* rutile NiF2 (P42/mnm): r²SCAN+U Néel transition temperature 55 K, T_ord (mean field) 75 K, θCW -84 K, bandwidth of spin-wave excitations 20 meV, maximum spin-wave velocity 6.7 km/s, lowest magnon velocity 4.2 km/s [experimental value: Néel temperature = 73.2 K (approximate), Curie-Weiss temperature = -115.6 K (rutile, magnetic susceptibility)]
* Mg1 O4 V2 (No. 88): r²SCAN+U Néel transition temperature 60 K, T_ord (mean field) 167 K, θCW -59 K, bandwidth of spin-wave excitations 57 meV, maximum spin-wave velocity 11 km/s, lowest magnon velocity 6.9 km/s [experimental value: Mg1 O4 V2 (Fd-3m): Néel temperature = 45 K; Mg1 O4 V2 (spinel, Fd-3m): Curie-Weiss temperature = -750 K]
* manganese dicyanamide (MnC₄N₆): DFT-r2SCAN Néel transition temperature 32 K, T_ord (mean field) 44 K, θCW -59 K, bandwidth of spin-wave excitations 5.3 meV, maximum spin-wave velocity 3.0 km/s, lowest magnon velocity 1.9 km/s
* Ba2 Fe1 La1 O6 (No. 225): r²SCAN+U Néel transition temperature 3.9 K, T_ord (mean field) 11 K, θCW -48 K, bandwidth of spin-wave excitations 5.1 meV
* TaCo2Cu (I4/mmm): DFT-r2SCAN Néel transition temperature 721 K, T_ord (mean field) 842 K, θCW -437 K, bandwidth of spin-wave excitations 575 meV, maximum spin-wave velocity 150 km/s
* NaLiFe2Si4O12 (C2): r²SCAN+U Néel transition temperature 18 K, T_ord (mean field) 26 K, θCW -31 K, bandwidth of spin-wave excitations 3.0 meV, maximum spin-wave velocity 2.0 km/s, lowest magnon velocity 0.51 km/s
* tusionite (MnSn(BO₃)₂): r²SCAN+U Néel transition temperature 0.93 K, T_ord (mean field) 2.1 K, θCW -6.3 K, bandwidth of spin-wave excitations 0.41 meV, maximum spin-wave velocity 0.23 km/s, lowest magnon velocity 0.08 km/s
* Fr2 H5 Mn1 (No. 107): DFT-r2SCAN Néel transition temperature 13 K, T_ord (mean field) 32 K, θCW -31 K, bandwidth of spin-wave excitations 4.2 meV, maximum spin-wave velocity 2.9 km/s
* C2 Cr1 U1 (No. 62): DFT-r2SCAN (remark: With all its spins parallel, the crystal lies 56 meV per spin above this order in r2SCAN, which is far less than in the model. So its spins don't follow the model, and none of these values can be relied on) Néel transition temperature 296 K, T_ord (mean field) 486 K, θCW -525 K, bandwidth of spin-wave excitations 232 meV, maximum spin-wave velocity 72 km/s
* Al1 Ga2 V3 (No. 65): DFT-r2SCAN (remark: The state that began with all its spins parallel has lost its moments, and lies 75 meV per spin above this order in r2SCAN, which is far less than parallel spins do in the model. So its spins don't follow the model, and none of these values can be relied on) Néel transition temperature 1560 K, T_ord (mean field) 2040 K, θCW -1610 K, bandwidth of spin-wave excitations 669 meV
* Au1 Ge1 O8 P2 (No. 12): DFT-r2SCAN Néel transition temperature 18 K, T_ord (mean field) 42 K, θCW -43 K
* AgHf2TeO8 (Cmmm): DFT-r2SCAN Néel transition temperature 46 K, T_ord (mean field) 171 K, θCW -162 K
* Fe1 Sc1 Zr2 (No. 62): DFT-r2SCAN Néel transition temperature 132 K, T_ord (mean field) 183 K, θCW -179 K, bandwidth of spin-wave excitations 73 meV, maximum spin-wave velocity 35 km/s
* Gd2NCl3 (Pbcn): DFT-r2SCAN Néel transition temperature 2.8 K, T_ord (mean field) 7.9 K, θCW -5.7 K, bandwidth of spin-wave excitations 0.69 meV, maximum spin-wave velocity 0.27 km/s
* Br2 Fr2 Mn1 O6 V2 (No. 35): r²SCAN+U Néel transition temperature 24 K, T_ord (mean field) 63 K, θCW -66 K, bandwidth of spin-wave excitations 6.5 meV, maximum spin-wave velocity 4.8 km/s
* Al5 V6 Zn1 (No. 71): DFT-r2SCAN (remark: The state that began with all its spins parallel has lost its moments, and lies 106 meV per spin above this order in r2SCAN, which is far less than parallel spins do in the model. So its spins don't follow the model, and none of these values can be relied on) Néel transition temperature 1980 K, T_ord (mean field) 2530 K, θCW -1600 K, bandwidth of spin-wave excitations 801 meV, maximum spin-wave velocity 210 km/s
* Co1 O2 Rb5 Se1 (No. 123): r²SCAN+rVV10 Néel transition temperature 7.0 K, T_ord (mean field) 14 K, θCW -22 K, bandwidth of spin-wave excitations 3.7 meV, maximum spin-wave velocity 2.1 km/s, lowest magnon velocity 0.90 km/s
* TlMnF3 (Pm-3m): r²SCAN+U Néel transition temperature 66 K, T_ord (mean field) 94 K, θCW -106 K, bandwidth of spin-wave excitations 9.7 meV, maximum spin-wave velocity 3.6 km/s [experimental value: Néel temperature = 76.5 K, Curie-Weiss temperature = -125 K (cubic)]
* Ir1 O6 Sb1 Sr1 (No. 163): DFT-r2SCAN Néel transition temperature 59 K, T_ord (mean field) 101 K, θCW 98 K, bandwidth of spin-wave excitations 39 meV, maximum spin-wave velocity 2.0 km/s, lowest magnon velocity 0.35 km/s
* Cu2 Mn1 O4 (No. 43): r²SCAN+U Néel transition temperature 54 K, T_ord (mean field) 84 K, θCW -52 K, bandwidth of spin-wave excitations 47 meV, maximum spin-wave velocity 4.1 km/s, lowest magnon velocity 2.9 km/s
* Ir1 Pt2 V3 (No. 123): DFT-r2SCAN (remark: The state that began with all its spins parallel has lost its moments, and lies 20 meV per spin above this order in r2SCAN, which is far less than parallel spins do in the model. So its spins don't follow the model, and none of these values can be relied on) Néel transition temperature 181 K, T_ord (mean field) 347 K, bandwidth of spin-wave excitations 209 meV, maximum spin-wave velocity 50 km/s
* F4 Mn1 Zn1 (No. 14): r²SCAN+U Néel transition temperature 22 K, T_ord (mean field) 36 K, θCW -35 K, bandwidth of spin-wave excitations 3.8 meV, maximum spin-wave velocity 1.6 km/s, lowest magnon velocity 0.67 km/s [experimental value: Mn0.5Zn0.5F2 (alloy, P42/mnm): Néel temperature = 21 K (single crystal, neutron scattering); Mn0.5Zn0.5F2 (alloy, rutile, P42/mnm): Curie-Weiss temperature = -49.5 K (Curie-Weiss fit 76-295 K, magnetic susceptibility)]
* cobalt niobate (CoNb₂O₆) (No. 12): r²SCAN+U Néel transition temperature 22 K, T_ord (mean field) 33 K, θCW -25 K, bandwidth of spin-wave excitations 7.1 meV, maximum spin-wave velocity 3.9 km/s, lowest magnon velocity 1.7 km/s [experimental value: CoNb2O6 (Pbcn): Néel temperature = 2.95 K (into an incommensurate spin-density wave)]
* Br4 Cu1 Tl2 (No. 123): r²SCAN+U+rVV10 Néel transition temperature 64 K, T_ord (mean field) 103 K, θCW -103 K, bandwidth of spin-wave excitations 53 meV, maximum spin-wave velocity 41 km/s, lowest magnon velocity 8.2 km/s
* Ba2CoBr6 (P21/c): r²SCAN+U+rVV10 Néel transition temperature 3.1 K, T_ord (mean field) 4.1 K, θCW -4.8 K, bandwidth of spin-wave excitations 0.77 meV, maximum spin-wave velocity 0.59 km/s, lowest magnon velocity 0.33 km/s
* O6 Rh1 Ru1 Ta1 (No. 102): DFT-r2SCAN Néel transition temperature 71 K, T_ord (mean field) 106 K, θCW -155 K, bandwidth of spin-wave excitations 35 meV, maximum spin-wave velocity 16 km/s
* Ba2 F2 O1 Se2 V2 (No. 139): DFT-r2SCAN Néel transition temperature 333 K, T_ord (mean field) 1010 K, θCW -1470 K, bandwidth of spin-wave excitations 202 meV, maximum spin-wave velocity 50 km/s
* MnZr(AsO4)2 (I-4m2): r²SCAN+U Néel transition temperature 7.8 K, T_ord (mean field) 14 K, θCW -18 K, bandwidth of spin-wave excitations 1.7 meV, maximum spin-wave velocity 1.2 km/s, lowest magnon velocity 0.17 km/s
* Ag1 Ba1 F8 Pb2 (No. 2): DFT-r2SCAN Néel transition temperature 4.1 K, T_ord (mean field) 6.7 K, θCW -2.3 K, bandwidth of spin-wave excitations 4.6 meV, maximum spin-wave velocity 2.0 km/s, lowest magnon velocity 0.98 km/s
* Ba1 Co1 N1 (No. 62): DFT-r2SCAN Néel transition temperature 182 K, T_ord (mean field) 919 K, θCW -567 K, lowest magnon velocity 23 km/s
* Mn2 O5 W1 (No. 15): r²SCAN+U Néel transition temperature 23 K, T_ord (mean field) 58 K, θCW -89 K, bandwidth of spin-wave excitations 7.0 meV, maximum spin-wave velocity 2.0 km/s, lowest magnon velocity 0.33 km/s
* Br4 Li2 Mn1 (No. 65): r²SCAN+U Néel transition temperature 3.9 K, T_ord (mean field) 6.5 K, θCW -1.7 K, bandwidth of spin-wave excitations 1.4 meV, maximum spin-wave velocity 0.36 km/s, lowest magnon velocity 0.15 km/s